Calculated properties

Formula; Symmetry; Case; observed; Method; Remark; Result
Ca₃Al₂As₄; C2/c, monoclinic; Al_{Ca}, site 4e at 0 0.1 0.25, in the growth that favours it most; -; r2SCAN with HSE06 band edges; -; E_form (EF at midgap) 1.73 eV
Cs₃GdSb₂O₆; P3̄m1, trigonal; -; -; r²SCAN; -; "F_vib including zero-point energy at 50 K 43 meV/atom; F_vib including zero-point energy at 100 K 38 meV/atom; F_vib including zero-point energy at 200 K 19 meV/atom; F_vib including zero-point energy at 298 K -10 meV/atom; F_vib including zero-point energy at 600 K -139 meV/atom; F_vib including zero-point energy at 1000 K -368 meV/atom"
CdS; Cmc2₁, orthorhombic; -; CdS (F-43m): volume 24.81 Å³/atom (diffraction); Stillinger-Weber (force field); -; volume 24.8 Å³/atom
Sc3Pt4; R-3; -; -; r²SCAN; -; "C_abs/V of a small sphere in water (400–700 nm) 17 μm²/μm³; C_abs/V of a small sphere in water (700–1350 nm) 5.1 μm²/μm³"
Ca₂Pt₂AsP; Pmc2₁, orthorhombic; -; -; r²SCAN; -; "total solar absorptance of an opaque surface 56 %; visible transmittance T_vis at a film thickness of 10 nm 26 %; width of the hyperbolic region 0.00 eV; mean imaginary dielectric constant ε₂ due to interband transitions at wavelengths of 800 to 2500 nm 5.0"
(100) LaZn₂PN₄ surface; I4̄2m, tetragonal; terminated by 2 N, with LaZn₂P beneath, from the bulk band edges; -; r²SCAN; -; VBM depth below vacuum 5.85 eV
alpha-GeTe; R3m, rhombohedral; -; formation enthalpy -32.64 kJ/mol (298 K); optB86b-vdW; -; E_f -0.10 eV per atom
GdGa₀.₂₅Sc₀.₇₅O₃; Pnma, orthorhombic; random substitutional alloy; -; r²SCAN; -; E_f -3.58 eV per atom
DyAl₃(BO₃)₄; R32, rhombohedral; at 300 K; -; r²SCAN; -; "lattice thermal conductivity 10 W/m-K; lattice thermal conductivity κl in the absence of isotopic disorder 10 W/m-K; κph with boundary scattering for 100 nm grains 7.5 W/m-K; phonon thermal diffusivity 3.7 mm²/s; volumetric heat capacity at constant volume 2.69 MJ/(m³ K); anharmonic phonon linewidth as a percentage of phonon frequency (weighted by heat capacity) 1.0"
Na₃BrI₂; Imm2, orthorhombic; -; -; GGA-PBEsol; -; "density 2.736 g/cm^3; average distance from each atom to its closest neighbor 2.908 Å; a 4.871 Å; unit-cell edge length b 14.69 Å; c lattice constant 6.832 Å; average Na-site bond length (4 nearest neighbors) 2.984 Å"
Sr₂GeSe₄; Ama2, orthorhombic; Hᵢ; -; r2SCAN+rVV10 with HSE06 band edges; -; "E(+/-) - E_VBM 1.92 eV; E_CBM - E(+/-) 0.78 eV"
CeCd3; Fm-3m; -; -; r²SCAN; -; "C_abs/V of a small sphere in water (400–700 nm) 16 μm²/μm³; C_abs/V of a small sphere in water (700–1350 nm) 5.2 μm²/μm³"
KGdTe2O8; Cmcm; -; -; r²SCAN; -; "unsigned quadrupole coupling constant (QCC) of Gd 162 MHz; highest Gd NQR frequency 84.5 MHz; main component Vzz of the EFG tensor at Te 19.5 ×10²¹ V/m²; ηQ(Te) 0.46"
ilmenite-type LiNbO₃; R3̄, rhombohedral; F_{O}; -; r2SCAN with HSE06 band edges; -; E(+/0) - E_VBM 4.07 eV
rhombohedral Ga₂O₃(011̄2) covered by palmierite-type Ba₃P₂O₈(0001); -; -; -; r2SCAN+rVV10; -; "ideal work of separation 0.775 J/m^2; minimum interfacial distance 1.92 Å; interfacial dipole -2.39 eV"
orthorhombic Sc₂S₃(001)/cubic ScNiBi(110) stack; -; -; -; r2SCAN+rVV10 with HSE06 band edges; -; "barrier height for holes going from Sc₂S₃ to ScNiBi -2.01 eV; barrier height for electrons going from ScNiBi to Sc₂S₃ -0.28 eV"
Y₂Ag₂TeSe₃; Cm, monoclinic; -; -; r2SCAN+rVV10; -; "average Bader volume of Ag 21.7 Å^3; average Bader volume of Y 15.3 Å^3; average Bader volume of Te 36.2 Å^3; average Bader volume of Se 31.0 Å^3"
YCu4In; F-43m; -; -; r²SCAN; -; "main component Vzz of the EFG tensor at Y 0.00 ×10²¹ V/m²; main component Vzz of the EFG tensor at Cu -5.51 ×10²¹ V/m²; ηQ(Cu) 0.00; unsigned quadrupole coupling constant (QCC) of Cu 29.3 MHz; highest Cu NQR frequency 14.7 MHz; main component Vzz of the EFG tensor at In 0.00 ×10²¹ V/m²"
GaAs; -; Si_{As}–O_{As}; -; r²SCAN; the host may rearrange around O_As–Si_As(-2); E(0/2-) - E_VBM 0.98 eV
C₉H₆O₇Sr; P1̄, triclinic; CB electrons; -; r2SCAN + spin-orbit coupling; The electrons are so heavy that they may hop rather than move in bands, which the calculation assumes; "largest ratio of power factor to scattering time at 300 K 2.4 ×10¹⁰ W/(m K² s); largest ratio of power factor to scattering time at 600 K 1.7 ×10¹⁰ W/(m K² s); largest ratio of power factor to scattering time at 900 K 1.3 ×10¹⁰ W/(m K² s)"
HgNiSe₂; C2/m, monoclinic; -; -; r2SCAN+rVV10; -; net magnetization 0.00 μ_B/atom
amorphous Hf54Ti24Zr22 oxide; -; -; -; r2SCAN+rVV10; "a learned potential made the glass; this method failed its lab check; its conductivities tend to be low"; "AF thermal conductivity at 100 K 0.405 W/m-K; AF thermal conductivity at 150 K 0.586 W/m-K; AF thermal conductivity at 200 K 0.725 W/m-K; AF thermal conductivity at 250 K 0.828 W/m-K; AF thermal conductivity at 400 K 0.994 W/m-K; AF thermal conductivity at 500 K 1.05 W/m-K"
In₂Se₃; Cc, monoclinic; V_{In}, site 4a at 0 0.08 0; -; r2SCAN+rVV10 with HSE06 band edges; further charges may be stable; "relaxation energy E_rel (electron capture, initial charge +1) 0.91 eV; average phonon energy for electron capture in charge state +1 13 meV; lower bound on the HR factor for electron capture at charge +1 70.8; classical electron capture barrier for charge state +1 0.00 eV"
RbDyS₂; R3̄m, rhombohedral; V_{Dy}; -; r2SCAN+rVV10 with HSE06 band edges; further charges may be stable; "number of unpaired non-4f electrons (q = +3) 0.00; number of unpaired non-4f electrons (q = +1) 0.00; number of unpaired non-4f electrons (q = -2) 1; number of unpaired non-4f electrons (q = -3) 0.00"